CdZnInSbTe2 (Pmn21) by r2SCAN+rVV10 -> volume per atom 32 Å³ per atom
triclinic C14H10O2N4 (P-1) by r2SCAN+rVV10 -> volume per atom 9 Å³ per atom; vs experimental value: volume = 10.11 Å³/atom (294 K, diffraction)
tetragonal Pb4MnSe2Te3 (I4mm) by r2SCAN+rVV10 (remark: not the ground state) -> volume per atom 30 Å³ per atom
EuPb (P4/mmm) by r2SCAN -> volume per atom 31 Å³ per atom; vs experimental value: volume = 31.31 Å³/atom (diffraction)
tetragonal SrMgPt2Al (I-4m2) by SevenNet-0 (machine-learned potential) -> volume per atom 21 Å³ per atom
cubic Laves phase NbCo2 by PBEsol -> volume per atom 12 Å³ per atom; vs experimental value: volume = 12.95 Å³/atom (diffraction)
MgAuGa (F-43m) by r2SCAN -> volume per atom 20 Å³ per atom; vs experimental value: MgAuGa (P-62m): volume = 17.62 Å³/atom (296 K, diffraction)
orthorhombic KCu2TaS4 (Ama2) by r2SCAN -> volume per atom 24 Å³ per atom
VCrSi4 (P2) by r2SCAN -> volume per atom 12 Å³ per atom
cubic LiYPtPb (F-43m) by MS2 -> volume per atom 19 Å³ per atom
Y6Si2AsS3 (C2/m) by r2SCAN -> volume per atom 23 Å³ per atom
Bi2MnF8 (C2/m) by r2SCAN+U -> volume per atom 12 Å³ per atom
Tl2Cu3RuF12 (C2/m) by r2SCAN+U -> volume per atom 16 Å³ per atom
monoclinic Mg2Sn2AsP3 (C2) by r2SCAN+rVV10 -> volume per atom 25 Å³ per atom
CaCu2Sb2 (P4/nmm) by r2SCAN -> volume per atom 22 Å³ per atom
rhombohedral Ce3PuO8 (R-3m) by r2SCAN+U -> volume per atom 13 Å³ per atom
tetragonal Hf2In (I4/mmm) by r2SCAN -> volume per atom 22 Å³ per atom
MnAuTe2 (P21/m) by r2SCAN+rVV10 -> volume per atom 28 Å³ per atom
rhombohedral Sc4FePd2Zn (R-3m) by r2SCAN+rVV10 -> volume per atom 17 Å³ per atom
rhombohedral In3Al2P2Sb3 (R3m) by r2SCAN -> volume per atom 29 Å³ per atom
tetragonal LaCoIrGe2 (I-4m2) by vdW-DF2 -> volume per atom 20 Å³ per atom
Zr2Ni2Bi (P4/mbm) by r2SCAN -> volume per atom 18 Å³ per atom
CdAgGaSe2S (P1) by PET-OMat-S (machine-learned potential) -> volume per atom 26 Å³ per atom
orthorhombic Y3SiN (Cmcm), -1% biaxial strain in the (001) plane by PBEsol -> volume per atom 20 Å³ per atom